DFT results

crystal & space group & case & theory & remark & result & measured \\
\hline
C15H15BrN2O3 & P-1, #2 & - & r²SCAN+rVV10 & - & nearest-neighbour bond length d(C–H) 1.08 Å; nearest-neighbour bond length d(C–O) 1.22 Å; nearest-neighbour C–C distance 1.35 Å; nearest-neighbour bond length d(C–N) 1.36 Å; nearest-neighbour bond length d(C–Br) 1.90 Å & - \\
1T-PdSe2 & - & 10 GPa & DFT-PBEsol & without LO-TO splitting & highest optical phonon frequency at Γ 247 cm⁻¹ & PdSe2 (orthorhombic puckered pentagonal layered, Pbca) at ambient pressure: highest zone-centre phonon 271.5 cm⁻¹ (300 K, Raman) \\
LaInGa & Imma, #74 & - & DFT (r2SCAN) & - & reflectance dip wavelength 520 nm; minimum reflectance of the dip 44 % & - \\
trigonal Cs2PtC2 (10-10) on top of tetragonal CuInS2 (103) & - & - & r²SCAN+rVV10 & - & work of separation (WoS) 0.548 J/m2; smallest cross-interface atomic separation 3.43 Å; interface dipole Δ -3.94 eV & - \\
MgZnGe2O6 & C2/c, #15 & conduction-band electrons & r²SCAN with spin–orbit coupling & - & S at carrier concentration 1e+18 cm⁻³ and T = 600 K -444 uV/K; S at carrier concentration 1e+19 cm⁻³ and T = 600 K -250 uV/K; S at carrier concentration 1e+20 cm⁻³ and T = 600 K -92 uV/K & - \\
Ti5NbRu4 & P4/mmm & - & DFT (r2SCAN) & - & elastic stiffness constant C11 398 GPa; elastic stiffness constant C12 116 GPa; elastic stiffness constant C13 120 GPa; elastic stiffness constant C33 319 GPa; elastic stiffness constant C44 88.2 GPa; elastic stiffness constant C66 73.0 GPa & - \\
Ag2SnPbBr6 & Cm, #8 & -1% biaxial strain parallel to (001) & SevenNet-0 (machine-learned potential) & - & E(ε) − E(0) 0.380 meV/atom; mean in-plane stress σ_∥ (positive = tensile) -0.161 GPa & - \\
NaGdSe2 & R-3m & - & MVS & - & magnetization M 1.75 μB/atom & - \\
BaPd4P2 & Cmmm & - & DFT (r2SCAN) & - & compression modulus 81 GPa & - \\
Sr2Pt4Sn3Si & P-4m2, #115 & - & DFT (r2SCAN) & - & imaginary part of the interband dielectric function at 0.5 eV 49; imaginary part of the interband dielectric function at 0.75 eV 55; imaginary part of the interband dielectric function at 1 eV 42; imaginary part of the interband dielectric function at 1.25 eV 25; imaginary part of the interband dielectric function at 1.5 eV 19; imaginary part of the interband dielectric function at 2 eV 12 & - \\
LaAuGa5 & P4/mmm, #123 & - & DFT-PBEsol & - & density of electronic states g(E) within roughly 0.4 eV on either side of the Fermi level 0.398 states/eV per atom & - \\
K2Ag2TeO6 & C2/m, #12 & - & DFT (r2SCAN) & - & electron effective mass m* 8.10 m0 & - \\